trigonal Ac2O3 (P-3m1); r2SCAN+rVV10; static dielectric constant: 22.4
tetragonal LaGeBr (P4/nmm); r2SCAN+rVV10; density: 6.14 g/cm³; energy above competing phases: 88 meV/atom; cohesive energy: 4.71 eV/atom; states at Fermi level: 0.20 per eV per atom
LiLuTe2 (P-3m1); r2SCAN+rVV10; volume: 27.2 Å³/atom
K3SeF (Pnma); r2SCAN+rVV10; magnetic moment: 0.00 μB/atom
orthorhombic Ca2RhO4 (Pbam); r²SCAN; spin polarisation of a current along its best direction: 0.0 %; largest altermagnetic splitting: 0.00 eV; mean altermagnetic splitting: 0.000 eV; lead of the best altermagnetic order over the best other: -4.1 meV per magnetic atom
tetragonal GaBAs2 (P-4m2), +1% (001) biaxial strain; PBEsol; lowest optical phonon at the zone centre (negative if imaginary): 106.3 cm⁻¹; mean lattice thermal conductivity at 300 K: 47.36 W/(m K); lattice thermal conductivity across the c axis at 300 K: 52.22 W/(m K); lattice thermal conductivity along the c axis at 300 K: 37.65 W/(m K); mean lattice thermal conductivity at 300 K with a single isotope of each element: 49.93 W/(m K)
tetragonal Y4ScNi2Bi (I4/mcm); PBE; formation energy: -0.48 eV/atom
CsCl-type PdMg (Pm-3m); PET-OMAD-S (machine-learned potential) (remark: without LO-TO splitting); highest zone-center phonon: 246 cm-1
orthorhombic BiFeO3 (Pbam); r2SCAN+U; volume: 13.0 Å³/atom [measured: BiFeO3 (R3c): volume = 12.48 Å³/atom (diffraction)]
hexagonal EuPd3Si2 (P6/mmm); PBE, from the elastic constants; longitudinal sound speed of a polycrystal: 4.68 km/s; shear sound speed of a polycrystal: 2.36 km/s; Debye temperature from the elastic constants: 301 K
trigonal Mg2P (P-3m1); r²SCAN; formation energy: -0.53 eV/atom
cubic IrPTe (P213); r²SCAN; volume: 18.6 Å³/atom